Computed values

DFT (r2SCAN) predicts that AlGaZn2Sc4 [R-3m] has a reflectance (450 nm) of 52 %, a reflectance (550 nm) of 55 %, a reflectance (633 nm) of 58 % and a reflectance (650 nm) of 58 %.
hybrid DFT (HSE06) gives ferroelectric TaLiO3 [R3c] (+4.5% biaxial strain in the (0001) plane, other dimensions held) a theoretical band gap of 5.09 eV. In experiments on unstrained TaLiO3 (R3c), the band gap is 4.8 eV (powder, UV-vis diffuse reflectance).
HISS gives HfTaTi3Ir [R3m] a density of states within about 0.4 eV of the Fermi level of 0.634 states/eV per atom and an energy of mixing from Ta2Ti3Ir and Hf2Ti3Ir in the R-3m structure of -3.005 meV/atom.
r2SCAN+DMFT at 600 K with a fixed double counting, paramagnetic predicts that C14 Fe2Mo has a paramagnet's gap by DMFT of 0.0 eV, a largest instantaneous local moment along one axis by DMFT of 1.97 μB and a lasting local moment by DMFT of 0.76 μB.
r2SCAN with spin–orbit coupling predicts that NaMnScF6 [P42nm] has a spin magnetisation of 0.48 T.
r2SCAN+rVV10 gives FeSi4P4 [P1] a net moment of 0.00 μB/atom.
r2SCAN+rVV10 predicts that Zr4Pt2NiPd [P1] (P1 order with 67% unlike pairs) has a theoretical band gap of 0.00 eV.
DFT (r2SCAN) gives Al4Au3PtCa2 [P-4m2] an elastic constant (C11) of 127 GPa, an elastic constant (C12) of 52.8 GPa, an elastic constant (C13) of 89.1 GPa, an elastic constant (C33) of 126 GPa, an elastic constant (C44) of 32.0 GPa and an elastic constant (C66) of 20.9 GPa.